DFT results

crystal; space group; method; remark; E_f [eV/atom]; experiment
tetragonal Mg-Nb-Pt compound Mg2NbPt9; P4/mmm; r2SCAN; -; -0.69; -
CuAlBr4; P-42c; r²SCAN+rVV10; -; -0.96; -
orthorhombic Ca-Ni-Sn compound Ca2Ni2Sn; Cmmm; r2SCAN; -; -0.29; -
trigonal ScCu3Ga2O6 (scandium copper gallium oxide); P-3m1; LDA; doubtful: it includes the strain energy of another functional's geometry; -1.88; -
SrAg2Au4; I4/mmm; r2SCAN; -; -0.39; -
tetragonal Mg-Sc-Ga compound MgSc2Ga; P4/mmm; LAK; -; -0.35; -
monoclinic VSbO2; C2/m; r²SCAN+U; -; -1.71; -
hexagonal Zr3PtNiZnAl3; P-6; MACE-MPA-0 (machine-learned potential); -; -0.71; -
tetragonal Ag-Cu compound Ag3Cu; P4/mmm; rev-vdW-DF2; -; 0.05; -
tetragonal Ca-Mg-Co-Ga compound CaMgCoGa2; P4/mmm; PBEsol; -; -0.25; -
tetragonal CaBiSe2F; P4/nmm; r²SCAN+rVV10; -; -1.93; -
rhombohedral CsAlC2O6; R-3; WC; doubtful: it includes the strain energy of another functional's geometry; -1.98; -
rhombohedral ordered Sn0.5Ge0.4Si0.1; R3m; PBEsol; -; 0.11; -
V2W2Mo3; C2/m; r2SCAN; -; -0.09; -
hexagonal Y2NS; P63/mmc; PBEsol; -; -1.99; -
trigonal In2Al6As7Bi; P3m1; rSCAN; doubtful: it includes the strain energy of another functional's geometry; -0.46; -
tetragonal Sn2Cd3SeTe4; I4mm; SevenNet-0 (machine-learned potential); -; -0.34; -
orthorhombic Y-Ag-Al compound Y4AgAl3; Pmm2; LDA; doubtful: it includes the strain energy of another functional's geometry; -0.37; -
tetragonal Bi2CoFeO6 (bismuth cobalt iron oxide); P4mm; r²SCAN+U; -; -1.39; -
A15 Mo3Si; Pm-3n; PBEsol; -; -0.37; formation enthalpy = -116.4 kJ/mol (298 K, Knudsen effusion)
orthorhombic NaCu3ZrSe2S2; Cmm2; PBEsol; -; -0.74; -
rhombohedral ordered Rb0.8Cs0.2H; R-3m; vdW-DF3-opt2; doubtful: it includes the strain energy of another functional's geometry; -0.26; -
tetragonal Mg2Pd9Te (magnesium palladium telluride); P4/mmm; r2SCAN; -; -0.38; -
YbTe; Fm-3m; AM05; -; -1.51; -